DFT results

ZrTa₂C₃ (Immm) by PET-OMAD-S (machine-learned potential) -> isotropic shear modulus μ (Hill approximation) 154.9 GPa, Hill-averaged Young's modulus 391.6 GPa, Poisson's ratio νH in the Hill approximation 0.264, longitudinal wave speed cL in a polycrystal 6.388 km s⁻¹, speed of sound (shear waves, polycrystal) 3.616 km s⁻¹, Debye temperature derived from elastic moduli 531.5 K
CrB-type NiB, (100) plane strained biaxially by -1.6% by PET-OMAD-S (machine-learned potential) -> V/N 7.8 Å³ per atom; vs experiment: unstrained NiB (Cmcm): volume 8.02 Å³/atom (diffraction)
tetragonal TlSe (I4/mcm) by HSEsol -> net magnetic moment μ 0.00 Bohr magnetons per atom
NdTc₂Si₂ (I4/mmm) by r²SCAN -> energy above the lowest-energy combination of other phases 28 meV atom⁻¹, Fermi-level density of states 0.82 per eV per atom
Sr3Ag2Te2 (R-3m) by r²SCAN -> current spin polarization P (majority minus minority) 0.0 %, minimum plasma frequency over all directions 0.08 eV, intraband plasma frequency maximised over crystal directions 2.65 eV, bulk resistivity times mean free path, ρ0λ 80.4 10⁻¹⁶ Ω m², best-axis ρλ product 53.7 10⁻¹⁶ Ω m², electron group velocity at the Fermi surface 6.20 10⁵ m/s
LiScS2 (R-3m), at 4 GPa by GGA-PBEsol -> volume change -5.699 %
T′-La₂PdO₄ (I4/mmm) by GGA-PBE -> mass density 7.03 g/cc, energy above the lowest-energy combination of other phases 58 meV atom⁻¹, cohesive energy per atom 6.08 eV per atom; vs experiment: density 7.177 g/cm³ (powder, X-ray)
CrTiO₃ (P1̄) by r2SCAN+U -> ΔEf -2.75 eV per atom